compound & space group & functional & remark & bulk modulus B [GPa] & expt. \\
\hline
SrAg2Ga2 & I4/mmm & PET-MAD-S 1.6 (machine-learned potential) & doubtful: it relaxed to a cell whose proportions differ from the given one's by over 8% & 61 & - \\
Cs3OCl & Pnma, No. 62 & r2SCAN & - & 16 & - \\
MnCuAl2 & P4/mmm & r2SCAN & - & 117 & - \\
intermetallic MnCu5Sn2 & P4/mmm, No. 123 & r2SCAN & - & 114 & - \\
LiTiAl6 & Fm-3m & r2SCAN & - & 95 & - \\
Sc2Ni2Te (scandium nickel telluride) & P-6m2, No. 187 & PET-OMat-S (machine-learned potential) & - & 85 & - \\
LuZrPd2Sb2 (lutetium zirconium palladium antimonide) & P-3m1, No. 164 & MACE-MPA-0 (machine-learned potential) & - & 79 & - \\
intermetallic LaCuIn3 & Fmm2, No. 42 & PBEsol & - & 72 & - \\
Ga2TaNbO8 (gallium tantalum niobium oxide) & P2, No. 3 & PBEsol & - & 208 & - \\
Mg2FeH6 (dimagnesium iron hexahydride) & Fm-3m, No. 225 & r2SCAN & - & 85 & bulk modulus = 75.4 GPa (powder, high-pressure synchrotron X-ray diffraction) \\
K2TlInCl8 (potassium thallium indium chloride) & I-4, No. 82 & PBEsol & - & 13 & - \\
CuSeO3 (cupric selenite) & Pbca, No. 61 & r²SCAN+U & - & 64 & - \\
intermetallic Y3Fe7Ga2 & R-3m, No. 166 & r2SCAN & - & 98 & - \\
intermetallic SrPt3Ga4 & P4/mmm, No. 123 & HSE06 & - & 103 & - \\
AlZrTe & P4/nmm & r²SCAN+rVV10 & - & 90 & - \\
intermetallic HoNiAl4 & Cmcm, No. 63 & r2SCAN & - & 102 & - \\
YCo3B2 (yttrium cobalt boride) & P6/mmm, No. 191 & r2SCAN & - & 206 & - \\
intermetallic MnPtAl & P6_3/mmc, No. 194 & r2SCAN & - & 153 & - \\
CuRuF6 (copper ruthenium fluoride) & P-1, No. 2 & r2SCAN & - & 33 & - \\
Gd7Pt2Te2 (gadolinium platinum telluride) & Imm2, No. 44 & r2SCAN & - & 63 & - \\
BaAuZn2Si (barium gold zinc silicide) & I4mm, No. 107 & PBEsol & - & 73 & - \\
cinnabar-type mercury(II) selenide & - & r²SCAN+rVV10 & - & 26 & HgSe (zincblende, F-43m): bulk modulus = 50 GPa \\
NaCl-type terbium(III) nitride & - & PBE+D3 & - & 167 & bulk modulus = 176 GPa (high-pressure X-ray powder diffraction to 43 GPa) \\
Au2InGaTe4 (gold indium gallium telluride) & P1, No. 1 & rVV10 & - & 22 & - \\